Simulation summary

When C54 TiSi$_{2}$ (+2.4% axial strain along [001] at fixed cross-section) is calculated with PBEsol, the theoretical E$_{gap}$ is 0.00 eV. When unstrained TiSi2 (Fddd) is measured, the band gap is 0 eV (a metal, no gap).
We ran PBEsol on the (010) La$_{2}$WN$_{4}$ surface (Fddd) (film thickness 8.0 Å) and found that its theoretical E$_{gap}$ is 0.92 eV.
We ran HSEsol on farringtonite Mg$_{3}$(PO$_{4}$)$_{2}$ (P2$_{1}$/c) and found that its theoretical E$_{gap}$ is 7.10 eV.
When KSrPO$_{4}$ (Pnma) is calculated with HSE06, the theoretical E$_{gap}$ is 7.10 eV.
When EuMnO3 (Pnma) is calculated with RPBE, the theoretical E$_{gap}$ is 0.00 eV.
When Cs$_{2}$TeSOF$_{4}$ (Cm) is calculated with OFR2, the theoretical E$_{gap}$ is 2.11 eV.
When In4Al2Sb3As3 (P-4m2) is calculated with optB88-vdW, the theoretical E$_{gap}$ is 0.00 eV.
When Gd2MgHfO6 (P21/m) is calculated with HSE06, the theoretical E$_{gap}$ is 6.07 eV.
When CaInO$_{2}$Cl (C2/m) is calculated with HSE06, the theoretical E$_{gap}$ is 4.35 eV.
We ran HSE06 on Ca$_{2}$NiPd$_{3}$As$_{4}$ (P$\bar{4}$m2) and found that its theoretical E$_{gap}$ is 0.00 eV.
We ran HSE06 on Sc$_{3}$P$_{2}$Bi (P6$_{3}$/mmc) (uniaxial strain ε = -3% along [0001]) and found that its theoretical E$_{gap}$ is 0.00 eV.
When ZrAgPdAu (Pmmm) (at the lattice parameters of ZrRhPdAu) is calculated with PBEsol, the theoretical E$_{gap}$ is 0.00 eV.
We ran HSE06 on Sr$_{2}$ZnAsN (P2$_{1}$/m) and found that its theoretical E$_{gap}$ is 1.51 eV.
We ran r2SCAN+rVV10 on HgPuO2(TeO3)2 (C2/m) and found that its theoretical E$_{gap}$ is 1.63 eV.
When Ra$_{2}$HgF$_{8}$ (Immm) is calculated with HSE06, the theoretical E$_{gap}$ is 0.00 eV.
We ran WC on Hf$_{3}$FeCo$_{2}$Pt$_{6}$ (C2/m) and found that its theoretical E$_{gap}$ is 0.00 eV.